First-principles data

crystal & symmetry & system & method & result & measured \\
\hline
1T-PtS$_2$ & - & shear strain of +6.75% between the [11$\bar{2}$0] and [0001] directions & HSE06+D3 & computed E$_g$^dir 1.496 eV; strain energy per atom 5.961 meV atom⁻¹; τ 1.534 GPa & - \\
MgHgS2 & P-4m2 & -3% uniaxial strain along [100] & LDA (VWN) & computed E$_g$^dir 0.850 eV & - \\
rutile-type ZrO2 & P42/mnm & - & PBEsol+U+SOC & computed E$_g$^dir 3.549 eV & ZrO2 (monoclinic, P21/c): smallest direct gap 5.3 eV (electron energy loss spectroscopy) \\
rhombohedral LiGeAs & R$\bar{3}$m & - & hybrid DFT (HSE06) & computed E$_g$^dir 0.174 eV & - \\
orthorhombic ordered Sc$_{0.75}$Ga$_{0.25}$N & Pmmm & - & DFT-PBEsol & computed E$_g$^dir 0.405 eV & - \\
rhombohedral Na$_2$CaGeCl$_6$ & R3 & -0.75% (0001) biaxial strain & DD-PBE0 & computed E$_g$^dir 6.312 eV & - \\
tetragonal ordered In$_{0.2}$Al$_{0.8}$As$_{0.8}$Sb$_{0.2}$ & I$\bar{4}$m2 & +2.4% (001) biaxial strain & hybrid DFT (HSE06) & computed E$_g$^dir 1.581 eV; strain energy per atom 8.890 meV atom⁻¹; direction-averaged in-plane stress σ$_{ip}$ (positive for tension) 2.338 GPa & - \\
MgCd3S4 & P-43m & - & hybrid DFT (HSE06) & computed E$_g$^dir 2.645 eV & - \\
rhombohedral indium aluminum phosphide (In$_3$Al$_4$P$_7$) & R3m & +3.6% [1$\bar{1}$00] uniaxial strain, lateral dimensions fixed & hybrid DFT (HSE06) & computed E$_g$^dir 2.276 eV & - \\
monoclinic SiF$_4$ & C2/c & - & r²SCAN+D3(BJ) & computed E$_g$^dir 8.871 eV & - \\
triclinic C$_{26}$H$_8$Br$_2$F$_{14}$N$_2$O$_4$ & P$\bar{1}$ & 2 GPa & r²SCAN+rVV10 & computed E$_g$^dir 1.872 eV & - \\
Lu5N3O3 & Pmm2 & - & hybrid DFT (HSE06) & computed E$_g$^dir 3.607 eV & - \\
cubic lithium niobium osmium silicide (LiNbOsSi) & F$\bar{4}$3m & - & mBEEF & computed E$_g$^dir 1.583 eV & - \\
triclinic rubidium tin indium fluoride (RbSnInF$_6$) & P1 & - & hybrid DFT (HSE06) & computed E$_g$^dir 5.234 eV & - \\
alpha-quartz SiO$_2$ (0001) surface & - & film 5.5 angstroms in thickness & HSE06@PBE & computed E$_g$^dir 5.616 eV & bulk SiO2 (P42/mnm): optical gap 8.75 eV (single crystal, 290 K, optical absorption threshold) \\
trigonal ordered PtS$_{1.6}$Se$_{0.4}$ & P$\bar{3}$m1 & uniaxial strain ε = +1% along [1$\bar{1}$00] & HLE17 & computed E$_g$^dir 0.900 eV & - \\
C9H5N & P-1 & -0.75% biaxial strain in the (001) plane & HSE06+D3(BJ) & computed E$_g$^dir 3.874 eV; reciprocal of the direction-averaged inverse hole effective mass 3.536 m_e & - \\
monoclinic ordered Ga$_{0.5}$Al$_{1.5}$NP & Pm & uniaxial strain ε = +3% along [001] & DFT (LDA) & computed E$_g$^dir 0.563 eV & - \\
tetragonal SrTiO$_3$ & I4/mcm & +2% [100] uniaxial strain, lateral dimensions fixed & r²SCAN+D3(BJ) & computed E$_g$^dir 2.188 eV & unstrained SrTiO3 (perovskite, I4/mcm): band gap 3.26 eV (single crystal, 3 K, optical absorption) \\
SrMoO4 & C2/c & on the lattice of HgMoO4 & TASK & computed E$_g$^dir 3.886 eV & - \\
rhombohedral ordered In$_{0.25}$Al$_{0.75}$N & R3m & - & hybrid DFT (HSE06) & computed E$_g$^dir 2.454 eV & - \\
orthorhombic strontium lead oxide (Sr$_3$PbO$_4$) & Amm2 & - & evGW0@r²SCAN & computed E$_g$^dir 2.941 eV & - \\
monoclinic ordered In$_{0.25}$Al$_{0.75}$P & Cm & - & DFT (r2SCAN) & computed E$_g$^dir 2.050 eV & - \\
orthorhombic Na$_2$HgSnS$_2$Te$_2$ & Fmm2 & - & hybrid DFT (HSE06) & computed E$_g$^dir 0.970 eV & - \\
H-type La$_2$Si$_2$O$_7$ & P$\bar{1}$ & uniaxial strain ε = +1.5% along [010] & TM & computed E$_g$^dir 4.954 eV & - \\
pseudowollastonite-type SrSiO$_3$ & - & - & r²SCAN50 & computed E$_g$^dir 9.705 eV & - \\
monoclinic AsP$_3$ & Pm & two-dimensional crystal, 1-layer slab & HSE12 & computed E$_g$^dir 2.987 eV & - \\
monoclinic potassium lutetium aluminum oxide (K$_2$LuAlO$_4$) & P2/m & - & MVS & computed E$_g$^dir 4.157 eV & - \\
InAlBP3 & P3m1 & (11-20) surface, 5.6 Å film & GW (G0W0@r²SCAN) & computed E$_g$^dir 1.754 eV & - \\
monoclinic SbO$_2$IF$_8$ & P2$_1$/c & 6 GPa & HSE06+D3(BJ) & computed E$_g$^dir 4.964 eV & - \\
tetragonal silver indium selenide (AgInSe$_2$) & P4$_2$/m & - & hybrid DFT (HSE06) & computed E$_g$^dir 3.562 eV; Hill-averaged shear modulus G$_H$ 2.87 GPa; VRH-averaged elastic modulus E 7.12 GPa; C$_{11}$ 7.90 GPa; C$_{12}$ -1.66 GPa; C$_{13}$ 1.66 GPa & AgInSe2 (chalcopyrite, I-42d): band gap 1.24 eV (300 K) \\
Ge2BiSbSe5 & Cm & +0.5% uniaxial strain along [100] & hybrid DFT (HSE06) & computed E$_g$^dir 0.572 eV; strain energy per atom 0.089 meV atom⁻¹; uniaxial tensile stress (negative in compression) 0.233 GPa & - \\